## NaBaLaBr6 (P3), ε_biax = +0.5% in the (0001) plane
hybrid DFT (HSE06) results
a-axis length: 8.223 Å
unit-cell parameter c: 4.771 Å
crystal density: 4.629 g cm⁻³
mean nearest-neighbour (NN) spacing: 3.132 Å
shortest La nearest-neighbour distance: 3.129 Å
maximum distance from La to its first-shell neighbors: 3.184 Å

## La6PtMg2 (P-62m)
DFT-PBEsol results
a-axis length: 9.240 Å
unit-cell parameter c: 3.676 Å
crystal density: 6.582 g cm⁻³
mean nearest-neighbour (NN) spacing: 3.195 Å
average distance from La to its 2 nearest neighbors: 3.170 Å

## Fe2Si (P-62m)
DFT-PBEsol results
a-axis length: 6.382 Å
unit-cell parameter c: 2.847 Å
crystal density: 6.933 g cm⁻³
mean nearest-neighbour (NN) spacing: 2.343 Å
shortest Fe nearest-neighbour distance: 2.278 Å
maximum distance from Fe to its first-shell neighbors: 2.847 Å
experimental value: Fe2Si (phase not stated): density = 7 g/cm³

## Sc2AsSe (P63/mmc), Mo substituting for Sc, 1 in 16
DFT (r2SCAN) results
a-axis length: 3.831 Å
unit-cell parameter c: 12.81 Å
mean dopant-site bond length (CN = 6): 2.705 Å
volume change per atom: -1.245 %

## CaMg2Bi2 (P-3m1)
r2SCAN+D4 results
a-axis length: 4.737 Å
unit-cell parameter c: 7.657 Å
experimental value: a = 4.733, c = 7.678 Å (CaAl2Si2 type, trigonal, 300 K, neutron powder diffraction)

## Fe2Pd3Ni (C2/m)
DFT-PBEsol results
a-axis length: 8.230 Å
b-axis length: 3.773 Å
unit-cell parameter c: 5.258 Å
crystal density: 10.39 g cm⁻³
mean nearest-neighbour (NN) spacing: 2.606 Å
cell angle beta (conventional cell): 106.5 deg

## Mg3SnS4 (P4/mmm)
DFT (r2SCAN) results
a-axis length: 3.837 Å
unit-cell parameter c: 10.69 Å
crystal density: 3.376 g cm⁻³
mean nearest-neighbour (NN) spacing: 2.589 Å

## ScSb3S6 (P21/m)
r2SCAN+D3(BJ) results
a-axis length: 10.99 Å
b-axis length: 3.717 Å
unit-cell parameter c: 11.50 Å

## Sr4Bi2Sb (I-42d), Ga substituting for Sb, 1 in 4
DFT (r2SCAN) results
a-axis length: 10.15 Å
unit-cell parameter c: 10.18 Å
volume change per atom: 1.461 %

## In5AsAlP7 (R3m)
DFT (r2SCAN) results
a-axis length: 4.192 Å
unit-cell parameter c: 67.59 Å
crystal density: 4.325 g cm⁻³
mean nearest-neighbour (NN) spacing: 2.481 Å
shortest As nearest-neighbour distance: 2.326 Å
maximum distance from As to its first-shell neighbors: 2.429 Å

## Sr4Ga6O12S (I-43m)
DFT (r2SCAN) results
a-axis length: 9.513 Å
crystal density: 3.830 g cm⁻³
mean nearest-neighbour (NN) spacing: 1.991 Å
shortest O nearest-neighbour distance: 1.840 Å
maximum distance from O to its first-shell neighbors: 1.840 Å

## sphalerite-type CuF
MS2 results
a-axis length: 4.792 Å

## Hf2TlC MAX phase, substitutional tin on the thallium site (Sn_Tl), 1 out of 8
DFT (r2SCAN) results
a-axis length: 3.334 Å
unit-cell parameter c: 14.72 Å
mean dopant-site bond length (CN = 12): 3.232 Å
volume change per atom: -0.177 %

## B2 RhGa
hybrid DFT (HSE06) results
a-axis length: 2.999 Å
experimental value: a = 3.006 Å (B2)

## pyrochlore AgSbO3
HSE06+D3 results
a-axis length: 10.211 Å
experimental value: a = 10.23 Å (cubic)

## Sc3In2Sn (P4/mmm)
DFT (r2SCAN) results
a-axis length: 3.241 Å
unit-cell parameter c: 12.81 Å
crystal density: 5.962 g cm⁻³
mean nearest-neighbour (NN) spacing: 3.129 Å
average distance from Sn to its 12 nearest neighbors: 3.173 Å